Calculated properties

We ran r²SCAN on orthorhombic AgGa2Y (space group Pnma) and found that its resistivity–mean free path product along the worst axis is 200 ×10⁻¹⁶ Ω m².
We ran r²SCAN+U on monoclinic Ga4O9V2 (space group C2/m) and found that its bulk elastic modulus is 180 GPa.
When the dilute limit of Mo doping in tetragonal BiO2Y2 (space group I4/mmm) is calculated with r²SCAN (remark: it replaces Bi), the enthalpy of solution at saturation is 2.78 eV, the ΔV on adding the solute is 7.4 Å³ per solute atom and the impurity moment μ_imp is 3.1 μ_B.
When monoclinic C3H6N6O5 (space group P21/c) is calculated with r²SCAN+rVV10, the distance to the convex hull is 468 meV atom⁻¹, the cohesive energy (E_coh) is 4.28 eV atom⁻¹ and the theoretical density is 1.84 g/cm3.
We ran r²SCAN+rVV10 with HSE06 band edges on the ZrO2(101) [P42/nmc]/MoS2(0001) [P63/mmc] heterointerface and found that its valence-band offset (ZrO2 minus MoS2) is -2.47 eV and its conduction-band offset (ZrO2 minus MoS2) is 1.78 eV.
When tetragonal Ba6HORb2Sb5 (space group I4/mcm) is calculated with r²SCAN+rVV10 shifted to the HSE06 gap, the n(0) is 2.67, the high-frequency dielectric constant is 7.14, the refractive index at a wavelength of 589 nm is 3.23, the long-wavelength birefringence is 0.231, the 589 nm birefringence is 0.450 and the direct absorption onset at α = 1 μm⁻¹ is 1.64 eV.
When an atomically thin sheet of orthorhombic FGaS (space group Pnnm) (N = 4 layers) is calculated with r²SCAN+D3(BJ), the effective mass of electrons is 0.32 m0.
When hexagonal Sc5SeSn3 (space group P63/mcm) is calculated with r²SCAN, the principal EFG component Vzz at the Sn site is 12.3 ×10²¹ V/m², the asymmetry parameter of the electric field gradient at Sn is 0.06, the principal EFG component Vzz at the Se site is -5.52 ×10²¹ V/m² and the asymmetry parameter of the electric field gradient at Se is 0.00.
We ran r²SCAN on tetragonal Au2MgY3 (space group P4/mmm) and found that its interband part of Im ε(ω) at a photon energy of 3 eV is 6.6 and its interband part of Im ε(ω) at a photon energy of 5 eV is 6.1.
When ordered Hf0.5Zr0.5O2 (space group I41md) is calculated with r²SCAN, the bulk-to-shear modulus ratio is 2.89, the speed of longitudinal sound waves is 5.87 km s⁻¹, the transverse elastic wave velocity vt is 2.86 km s⁻¹, the average sound velocity is 3.21 km s⁻¹, the T_Debye is 427 K and the minimum lattice thermal conductivity κ_min is 1.3 W m⁻¹ K⁻¹.
We ran r²SCAN on tetragonal Al8CaCu4 (space group I4/mmm) and found that its formation energy from the elements is -0.29 eV atom⁻¹.
We ran r²SCAN on monoclinic Fe3Ir2 (space group C2/m) and found that its formation energy from the elements is -0.09 eV atom⁻¹.
When tetragonal scheelite BiO4V (at the r2SCAN+D4 geometry) is calculated with r²SCAN (remark: of the electrons alone, at long wavelengths), the RI is 2.55 and the birefringence Δn is 0.202. Experiment gives BiO4V (phase not stated) a refractive index of 2.45 (at 670 nm, mean index).
We ran r²SCAN on monoclinic KLuO7P2 (space group P21/c) and found that its average vibrational frequency of the potassium atoms is 96 cm⁻¹, its average vibrational frequency of the lutetium atoms is 135 cm⁻¹, its average vibrational frequency of the phosphorus atoms is 648 cm⁻¹ and its average vibrational frequency of the oxygen atoms is 508 cm⁻¹.
We ran r²SCAN on monoclinic CuF6LiRu (space group Pc) and found that its 300 K effective density of valence-band states NV is 2.3e+20 cm⁻³, its valence-band separation Ev1 − Ev2 within the VBM spin channel is 0.00 eV and its ΔE to VB top of opposite spin is 0.61 eV.
We ran PBEsol+DMFT at 600 K with a fixed double counting, paramagnetic on cubic CFeMn2Nb3 (space group Fd-3m) (double counting: fixed, bands: pbesol, kelvin: 600) and found that its DMFT bandgap Eg in the PM phase is 0.0 eV, its DMFT mass enhancement 1/Z is 2.50, its DMFT electronic specific heat coefficient per formula unit is 67.4 mJ/(mol K²), its largest long-lived local moment of the paramagnet along a single axis from dynamical mean-field theory is 1.59 μ_B and its maximum root-mean-square z component of the instantaneous local moment in DMFT is 2.57 μ_B.
We ran TASK on rhombohedral COS (space group R3m) and found that its harmonic average of the effective mass of holes over crystal directions is 5.153 m0.
We ran r²SCAN+U on orthorhombic FeO4P (space group Pbca) and found that its cell volume per atom is 15.9 Å³/atom. In the lab, it shows a volume of 15.67 Å³/atom (295 K, diffraction).
We ran r²SCAN on La2AgIn3 (space group Cm) and found that its avg. Bader vol. (La) is 25.5 Å3, its avg. Bader vol. (Ag) is 26.2 Å3 and its avg. Bader vol. (In) is 29.1 Å3.
We ran r²SCAN+U on triclinic MoNi2O5 (space group P-1) and found that its theoretical density is 5.51 g/cm3 and its energy relative to the most stable decomposition products is 118 meV atom⁻¹.
When monoclinic BiCuO6Te (space group Pc) is calculated with r²SCAN, the NN Te–O separation is 1.91 Å, the NN Cu–O separation is 1.95 Å and the NN Bi–O separation is 2.17 Å.
We ran r²SCAN on Nd3AgSiS7 (space group P63) and found that its electron–LO-phonon coupling constant αe is 1.61, its electron-polaron binding energy Eb is 53 meV, its e⁻ polaron eff. mass is 1.2 m0, its hole Fröhlich parameter αh is 1.82, its polaronic binding energy of a hole is 61 meV and its hole-polaron mass m_pol is 1.6 m0.
When monoclinic O6RaSr5 (space group C2/m) is calculated with r²SCAN, the hole effective mass along [10−1] is 0.41 m0 and the hole effective mass along [101] is 16 m0.
When monoclinic LaLuNb2O8 (space group Cm) (biaxially strained by +1% in the (001) plane) is calculated with r²SCAN, the lowest optical-branch frequency at the BZ center (negative for an imaginary mode) is -40.53 cm⁻¹, the mean electronic dielectric constant ε∞ is 4.842 and the orientationally averaged refractive index in the long-wavelength limit is 2.200.
When tetragonal La2Ni3Si4Zn (space group P-4m2) (spin-orbit: if heavy) is calculated with r²SCAN, the logarithmic average phonon frequency ω_log in r2SCAN, including any spin-orbit correction is 17.8 meV, the clean-limit London penetration depth (r2SCAN, with any spin-orbit correction) is 55 nm, the clean-limit coherence length (r2SCAN, with any SOC correction) is 3535 nm and the λ⟨ω²⟩ (r2SCAN, with any SOC correction) is 192 meV².
When a (110) slab of diopside (CaMgO6Si2) (top layer O (out of SiO2), then SiO (out of SiO2) and O, from the bulk band edges) is calculated with r²SCAN, the valence band maximum below the vacuum level is 8.55 eV.
We ran r²SCAN on orthorhombic As3LaZn3 (space group Ama2) and found that its cell volume per atom is 22.4 Å³/atom. Experiment gives As3LaZn3 (Pnma) a volume of 21.41 Å³/atom (296 K, diffraction).
When cubic FeSSe (space group P213) is calculated with r²SCAN shifted to the HSE06 gap, the n(0) is 3.59, the high-frequency dielectric constant is 12.9, the refractive index at a wavelength of 589 nm is 4.09, the direct absorption onset at α = 1 μm⁻¹ is 2.27 eV, the calculated optical absorption onset relative to Eg is 0.43 eV and the direct absorption onset at α = 10 μm⁻¹ is 2.74 eV.
When Y4SnGeSe2 (space group P2/m) is calculated with PET-OMAD-S (machine-learned potential), the lowest optical-branch frequency at the BZ center (negative for an imaginary mode) is 74.88 cm⁻¹.
We ran r²SCAN+rVV10 on KAcSeS (space group R3m) and found that its normalized first moment of the occupied Se 4p projected density of states about the VBM is -0.71 eV, its number of electrons in occupied 3p states per S atom is 4.8 and its normalized first moment of the occupied S 3p projected density of states about the VBM is -1.11 eV.
When orthorhombic FeNbNiRu (space group Pmmm) is calculated with r²SCAN, the NN Fe–Ni separation is 2.61 Å and the NN Nb–Ru separation is 2.61 Å.
When triclinic AuF12Na6 (space group P-1) is calculated with r²SCAN, the formation energy from the elements is -2.19 eV atom⁻¹.